monoclinic CaAl2O4 (monocalcium aluminate) in P2_1/c, (001) face, terminated by O over 2 O, from the bulk band edges | HSE06 hybrid DFT | surface IP: 7.91 eV
BaP4Te2 in Pnma, electrons | r²SCAN + SOC | (S²σ/τ)_max at room temperature subject to abs(S) ≥ 100 μV/K: 4.1 ×10¹⁰ W/(m K² s)
cubic Be3Mn4Si3O12S in P-43n | B3LYP | atomic volume: 12.6 Å³ per atom [expt.: volume 12.14 Å³/atom (diffraction)]
Hf2Ni12P7 in P-6 | r2SCAN meta-GGA | optical dielectric constant (real part, 633 nm): 1.9 | imaginary part of the dielectric constant at a wavelength of 633 nm: 15
tetragonal Zn3P2S8 in P-4n2, Li atom occupying a Zn lattice site, site 2a at 0 0 0, in the growth that favours it most | r²SCAN with HSE06 band edges (remark: further charges may be stable) | formation energy (EF = Eg/2): -0.23 eV
monoclinic Al2BNP2 in Cm | rev-vdW-DF2 | orientationally averaged effective hole mass (harmonic average): 0.393 m_0
tetragonal Ba2Sc2Si2O in I4/mmm | DFT (PBEsol) | E_form: -1.35 eV per atom
tetragonal Na2BaSiSe4 in I-42m | HSE06 hybrid DFT | computed smallest valence-to-conduction band gap at the same k-point: 3.173 eV
orthorhombic CsSmMnSe3 in Cmcm, (010) face, terminated by Cs over 2 Se | r²SCAN+rVV10 (remark: 4f moments left out) | local magnetic moment of the topmost Mn atoms: 4.12 μ_B
orthorhombic GeS (germanium monosulfide) in Pmma | HSE06 hybrid DFT | computed monolayer energy gap: 0.97 eV
orthorhombic Ba2YInSe5 in Cmc2_1 | r²SCAN+rVV10 and r²SCAN (remark: signs depend on the cell's orientation) | piezoelectric matrix element d15 (strain-charge form): 1.5 pC/N | piezoelectric matrix element d24 (strain-charge form): 6.2 pC/N | piezoelectric matrix element d31 (strain-charge form): -0.9 pC/N | piezoelectric matrix element d32 (strain-charge form): 6.0 pC/N | piezoelectric matrix element d33 (strain-charge form): -1.4 pC/N
tetragonal WIr4 in I4/m | rSCAN | computed E_gap: 0.00 eV